DFT results

We ran r²SCAN+rVV10 on AuAgZn2 (Fm-3m) and found that its cell volume per atom is 15.3 Å3/atom. Experimentally, it has a volume of 15.60 Å³/atom (diffraction).
When CuSi2N3 (Cmc21) is calculated with r²SCANh, the cell volume per atom is 9.9 Å3/atom.
We ran r2SCAN meta-GGA on TlLuS2 (R-3m) and found that its cell volume per atom is 25.2 Å3/atom.
When InGaP2 (P3m1) is calculated with DFT (PBEsol), the cell volume per atom is 22.7 Å3/atom.